DFT results

Q: What does r2SCAN+SOC give for Zr3Ta5N8 (space group Amm2) (in the Ta5Nb3N8 lattice)?
A: The calculated VBM–CBM gap is 0.00 eV.

Task: estimate the r2SCAN+rVV10 with HSE06 band edges result for S on Cl's site in AgAuCl4 (space group C2/c) (site 8f at 0.12 0.02 0.41).
Answer: number of unpaired spins in charge state +1 2, number of unpaired spins in charge state 0 1 and number of unpaired spins in charge state -1 0.00

Q: What does rVV10 give for beta-SnSe ((001) in-plane biaxial strain of -3%)?
A: The mean atomic volume is 27.2 Å^3/atom.
Experiment gives unstrained SnSe (Fm-3m) a volume of 27.27 Å³/atom (diffraction).

Task: estimate the r2SCAN+rVV10 with HSE06 band edges result for Fdd2 PtF4(100) on Fm-3m SrTe(100).
Answer: valence band step from SrTe to PtF4 -1.97 eV and conduction band step from SrTe to PtF4 -0.869 eV

Task: estimate the r²SCAN result for CeIrH6 (space group R-3m).
Answer: valence band effective density of states Nv at 300 K 2.4e+20 cm⁻³, spacing between the uppermost valence band and the next one of like spin 1.56 eV and E_VBM − E_VBM(opposite spin) 1.48 eV

Task: estimate the r2SCAN+rVV10 result for I4/mcm TiSb2 (110)/I41/amd ScPO4 (110) (remark: this method failed a lab check: work of separation).
Answer: interface separation energy 1.01 J/m2

Task: estimate the r2SCAN+rVV10 result for Fm-3m Co2MnGa (100)/P4/nmm LaSF (001) (remark: this method failed a lab check: work of separation).
Answer: interface separation energy 2.57 J/m2

Task: estimate the HSE06 result for BaMg2LaCu (space group P4/mmm).
Answer: calculated VBM–CBM gap 0.00 eV

Task: estimate the dielectric-dependent PBE0 result for the a-Al2Hf2O7/GaN heterojunction (remark: a learned potential made the glass).
Answer: calculated insulator band gap 6.642 eV

Task: estimate the r2SCAN+rVV10 result for InAlSeS2 (space group Cmc21).
Answer: intralayer electron effective mass 0.32 mₑ, density-of-states mass of conduction electrons 0.30 mₑ, effective density of states for electrons at T = 300 K 4.2e+18 cm⁻³, energy of the next conduction band above the lowest one 0.85 eV, hole effective mass mh* 1.1 mₑ and in-plane hole mass 1.6 mₑ

Q: What does r²SCAN give for Pd12CuBi3 (space group P4/mmm)?
A: The bare intraband plasma frequency ħω_p is 2.14 eV, the minimum unscreened plasma energy over polarizations is 1.79 eV, the plasmonic quality factor −ε1/ε2 at 633 nm is 0.17, the solar absorptivity of the opaque material is 35 %, the visible light transmission (VLT) through a 10 nm film is 15 % and the width of the hyperbolic region is 0.00 eV.

Task: estimate the r2SCAN+rVV10 result for Pb3SnTe4 (space group P4/mmm).
Answer: hole effective mass in the ab plane 0.10 mₑ and hole effective mass along the c axis 0.092 mₑ

Q: What does r2SCAN+rVV10 give for CsBiTe2(10-12) (space group P63/mmc)?
A: The E_surf is 0.34 J/m2.

Q: What does r2SCAN+rVV10 give for the 193Ir Mössbauer spectrum of Sr3Ir2Sb4 (space group C2/m)?
A: The Ir Mössbauer isomer shift with respect to iridium metal is -0.86 mm/s.

Q: What does r2SCAN+rVV10 give for CdZnTeSe (space group R3m)?
A: The cadmium electric field gradient (Vzz) is 0.154 ×10²¹ V/m², the EFG asymmetry parameter η at the Cd site is 0.00, the zinc electric field gradient (Vzz) is -0.74 ×10²¹ V/m², the EFG asymmetry parameter η at the Zn site is 0.00, the Zn NQCC (absolute value) is 2.17 MHz and the highest Zn NQR frequency is 0.652 MHz.

Task: estimate the DD-RSH-CAM result for alamosite (PbSiO3).
Answer: calculated VBM–CBM gap 5.22 eV

Task: estimate the r²SCAN result for 193Ir Mössbauer spectroscopy of V2RuIr5 (space group Pbam).
Answer: ⟨δ⟩ relative to Ir metal 0.85 mm/s

Q: What does r²SCAN give for Ho8Rh5C12 (space group C2/m)?
A: The stiffness matrix element C11 is 264 GPa, the stiffness matrix element C12 is 62.1 GPa, the stiffness matrix element C13 is 114 GPa, the stiffness matrix element C22 is 192 GPa, the stiffness matrix element C23 is 65.5 GPa and the stiffness matrix element C33 is 213 GPa.

Task: estimate the r2SCAN+rVV10 result for Sr2GaSbP (space group P21/m).
Answer: stiffness matrix element C11 57.3 GPa, stiffness matrix element C12 22.2 GPa, stiffness matrix element C13 20.2 GPa, stiffness matrix element C22 72.5 GPa, stiffness matrix element C23 29.7 GPa and stiffness matrix element C33 53.3 GPa

Task: estimate the r2SCAN+rVV10 result for C8H8NO9Pr(1-10) (space group P-1) (terminated by half a plane of H over C, H, HO, 2 H, CO, C and CHO3, from the bulk band edges) (remark: 4f levels left out).
Answer: surface electron affinity χ 2.74 eV

Q: What does PET-OMat-S (machine-learned potential) give for CsRbLi2Se2 (space group P4mm)?
A: The mean atomic volume is 28.8 Å^3/atom.

Q: What does r2SCAN with HSE06 band edges give for Pd on the Cu site in BiCuPdSe3 (space group P212121)?
A: The (+/0) thermodynamic transition level above the valence band edge is 0.44 eV, the (+/0) thermodynamic transition level below the conduction band edge is 0.56 eV, the (0/-) thermodynamic transition level above the valence band edge is 0.60 eV and the (0/-) thermodynamic transition level below the conduction band edge is 0.40 eV.

Q: What does PET-OMAD-S (machine-learned potential) give for MgZrRu4 (space group F-43m)?
A: The lowest zone-centre optic mode frequency (negative when imaginary) is -66.27 cm⁻¹.

Q: What does r2SCAN+U give for Ba2Co(BO3)2 (space group C2/m)?
A: The elastic shear modulus is 29.9 GPa, the elastic modulus (E) is 78.5 GPa, the Poisson coefficient is 0.31, the ρ is 5.09 g/cm^3, the bulk modulus is 58.2 GPa and the elastic anisotropy index Aᵁ is 2.1.

Q: What does r²SCAN give for MgIn2GeN4 (space group Pc)?
A: The mean atomic volume is 13.5 Å^3/atom.

Task: estimate the rVV10 result for ScMo2In4 (space group I4/mmm).
Answer: DOS within ~0.4 eV of EF 0.614 states/eV per atom

Task: estimate the HSE06 result for FeTiF6 (space group P-1).
Answer: calculated minimum vertical gap between the valence and conduction bands 2.23 eV

Q: What does r²SCAN give for Ba3Ga2Pb2 (space group Immm)?
A: The imaginary dielectric function ε2 (interband only) at 0.5 eV is 2.6, the imaginary dielectric function ε2 (interband only) at 0.75 eV is 13, the imaginary dielectric function ε2 (interband only) at 1 eV is 16, the imaginary dielectric function ε2 (interband only) at 1.25 eV is 14, the imaginary dielectric function ε2 (interband only) at 1.5 eV is 15 and the imaginary dielectric function ε2 (interband only) at 2 eV is 22.

Q: What does HSE06 give for BaGeO2S (space group Cmcm)?
A: The calculated minimum vertical gap between the valence and conduction bands is 4.19 eV and the calculated band gap in the presence of spin-orbit coupling is 4.17 eV.

Task: estimate the MACE-MPA-0 (machine-learned potential) result for Pd2AgHg (space group P4/mmm).
Answer: second-order elastic constant C11 101.0 GPa, second-order elastic constant C12 118.8 GPa, second-order elastic constant C13 100.9 GPa, second-order elastic constant C33 132.7 GPa, second-order elastic constant C44 61.91 GPa and highest Γ-point phonon frequency of the simulation cell 146.5 cm⁻¹

Q: What does PBEsol give for SrGaAlS4 (space group P4/nbm) (in the SrGaAlSe4 lattice)?
A: The lowest zone-centre optic mode frequency (negative when imaginary) is 47.90 cm⁻¹, the relative permittivity εr (electronic contribution, averaged over directions) is 4.815, the n∞ (orientational average) is 2.194 and the birefringence Δn (ne − no) is 0.221.

Task: estimate the r2SCAN+rVV10 result for CsLiS (space group P4/nmm).
Answer: Pugh's ratio B/G 1.55, longitudinal sound velocity 3.61 km/s, shear-wave speed cs 2.13 km/s, average acoustic velocity 2.36 km/s, θ_Debye 239 K and theoretical minimum κL 0.51 W m-1 K-1